Experimentally, unstrained Y2O3 (cubic, Ia-3) has a band gap of 5.6 eV. With GW (G₀W₀@HSE06), we obtain for B-type yttrium(III) oxide (+3% (010) biaxial strain) a theoretical energy gap of 6.06 eV.
With r2SCAN+U, we obtain for Tl3BiNp2O9 (P-3m1) a theoretical energy gap of 1.80 eV.
In experiments on GaP0.75As0.25 (alloy, F-43m), the band gap is 2.12 eV (300 K, indirect, single-crystal epitaxial film, optical measurement). With HSE, we obtain for ordered GaP$_{0.75}$As$_{0.25}$ (P$\bar{4}$3m) (using the Ga$_4$P$_3$Sb cell parameters) a theoretical energy gap of 1.83 eV.
With HSE, we obtain for C$_{12}$H$_{44}$Cl$_{12}$In$_2$N$_6$O$_4$ (P$\bar{1}$) a theoretical energy gap of 5.46 eV.
When unstrained RuAl2 (Fddd) is measured, the band gap is 0.3 eV (polycrystal, 95% dense, Arrhenius fit of resistivity above 500 K). With HISS, we obtain for TiSi2-type RuAl$_2$ (uniaxial strain ∥ [010]: -0.75%) a theoretical energy gap of 0.75 eV.
Experimentally, LiNbO3 (R3c) has an optical gap of 3.68 eV (direct, stoichiometric composition). Calculations on ferroelectric LiNbO3 (R3c) with HSE yield a theoretical energy gap of 5.03 eV.
With HSE, we obtain for Ba2MnInS5 (barium manganese indium sulfide) (Cmc2_1, orthorhombic) a theoretical energy gap of 0.95 eV.
With r²SCAN, we obtain for Ba5AuZn4 (P4/mmm) a theoretical energy gap of 0.00 eV.
Experimentally, Mg3N2 (Ia-3) has a band gap of 2.8 eV (anti-bixbyite). Calculations on Mg$_3$N$_2$ (magnesium nitride) (Ia$\bar{3}$) with evGW0 yield a theoretical energy gap of 3.44 eV.
With r²SCAN, we obtain for Ca$_3$Sn (P6$_3$/mmc) a theoretical energy gap of 0.00 eV.
With HSE, we obtain for C$_{12}$H$_{22}$Cl$_2$CoN$_2$O$_{12}$ (P$\bar{1}$) a theoretical energy gap of 3.87 eV.
Calculations on Rb$_3$TlZn$_2$F$_8$ (P$\bar{3}$m1) with r²SCAN yield a theoretical energy gap of 4.36 eV.
In experiments on Fe2O3 (Ia-3), the band gap is 1.9 eV (β). Calculations on Fe2O3 (Ia-3) with HSE yield a theoretical energy gap of 3.08 eV.
With HSE, we obtain for RbTlTe (R3m) a theoretical energy gap of 1.93 eV.
Experimentally, AgCd2GaS4 (Pmn21) has an optical gap of 2.15 eV (orthorhombic, 300 K). With HSEsol, we obtain for AgCd2GaS4 (Pmn21) a theoretical energy gap of 2.16 eV.
With HSE, we obtain for Sr14Nb6O29 (P1) a theoretical energy gap of 4.81 eV.
Calculations on Ba$_2$SrSiCl$_2$ (Immm) with MN12-SX (remark: doubtful: the gap is so narrow that the bands may be crossed or inverted) yield a theoretical energy gap of 0.08 eV.
Calculations on Ti$_4$NiZn (110) (P4/mmm) (thickness t = 8.4 Å) with LDA yield a theoretical energy gap of 0.00 eV.
With r²SCAN, we obtain for Na$_5$LiO$_2$Se (P4/mmm) a theoretical energy gap of 1.73 eV.
With HSE, we obtain for Ba$_2$AgInO$_4$ (P4/mmm) a theoretical energy gap of 2.48 eV.
With HSE, we obtain for Li$_2$SnPbBr$_6$ (Pm) a theoretical energy gap of 3.40 eV.
Calculations on Hg3Sb2Cl2 (P-1) with r2SCAN+D3(BJ) yield a theoretical energy gap of 0.29 eV.
Calculations on Li$_4$HP$_5$O$_{15}$ (P$\bar{1}$) with r²SCAN yield a theoretical energy gap of 6.77 eV.
Calculations on C$_7$H$_6$Cl$_2$N$_2$O (P2$_1$/c) with HSE yield a theoretical energy gap of 4.97 eV.
With HSE06+D3, we obtain for Be$_2$SbI (I$\bar{4}$2d) a theoretical energy gap of 2.25 eV.
Calculations on GdCrBr$_6$ (C2) with HSE yield a theoretical energy gap of 3.03 eV.
Calculations on TaPt$_2$Se$_3$ (P2$_1$/m) with r2SCAN+rVV10 yield a theoretical energy gap of 0.00 eV.
In experiments on Rb2TeI6 (P4/mnc), the optical gap is 1.43 eV (optical). With LAK, we obtain for Rb$_2$TeI$_6$ (rubidium hexaiodotellurate) (Fm$\bar{3}$m) a theoretical energy gap of 1.43 eV.
With LDA, we obtain for CaNi$_4$Sb$_2$ (100) (P4$_2$/mnm) (thickness t = 7.5 Å) a theoretical energy gap of 0.00 eV.
Calculations on ordered PbBr$_{1.5}$Cl$_{0.5}$ (C2/m) with HSE yield a theoretical energy gap of 3.87 eV.
Calculations on K$_3$Cd$_2$OsO$_6$ (C2/m) with HSE yield a theoretical energy gap of 2.37 eV.
Calculations on Rb2TeO4 (C2/m) with HSE yield a theoretical energy gap of 4.60 eV.